EAM (force field) run on AlPtMo₆ (space group Pm3̄, cubic) finished: V/N = 16.2 A^3/atom
r²SCAN run on Mg₂SrN₂ (space group P3̄m1, trigonal), +0.8% biaxial strain in the (0001) plane finished: V/N = 14.5 A^3/atom
PET-OMAD-S (machine-learned potential) run on PtIrSi₂ (space group P2₁/m, monoclinic) finished: V/N = 14.5 A^3/atom
r²SCAN run on InSbF6 (space group R-3) finished: V/N = 16.4 A^3/atom
r²SCAN run on D022 Al₃Ti finished: V/N = 15.6 A^3/atom
r²SCAN run on monoclinic Ni₃Ta finished: V/N = 12.0 A^3/atom [experimental value: Ni3Ta (Pmmn): volume = 12.34 Å³/atom (diffraction)]
PET-OMAD-S (machine-learned potential) run on Sc₃LaP₄ (space group Pm3̄m, cubic) finished: V/N = 20.6 A^3/atom
r²SCAN run on Tc₂ThO₆ (space group P3̄1m, trigonal) finished: V/N = 13.2 A^3/atom
r²SCAN run on TaBiO₄ (space group Pnna, orthorhombic) finished: V/N = 13.9 A^3/atom [experimental value: volume = 13.72 Å³/atom (diffraction)]
r2SCAN+rVV10 run on PbNaSbS₃ (space group Cm, monoclinic) finished: V/N = 24.1 A^3/atom
r²SCAN run on Hg4HfCl6 (space group C2/m) finished: V/N = 32.4 A^3/atom
LDA run on SbAl (space group I4₁/amd, tetragonal) finished: V/N = 21.9 A^3/atom [experimental value: SbAl (F-43m): volume = 28.86 Å³/atom (diffraction)]
r2SCAN+U run on Ba2NdFeO5 (space group Ima2) finished: V/N = 16.1 A^3/atom
r2SCAN+rVV10 run on kermesite (Sb₂OS₂) finished: V/N = 22.3 A^3/atom [experimental value: volume = 22.01 Å³/atom (diffraction)]
GGA-PBE run on CaZrNi2Sb2 (space group P-4m2) finished: V/N = 20.5 A^3/atom
r²SCAN run on RuIr₂Si (space group Pnma, orthorhombic) finished: V/N = 13.6 A^3/atom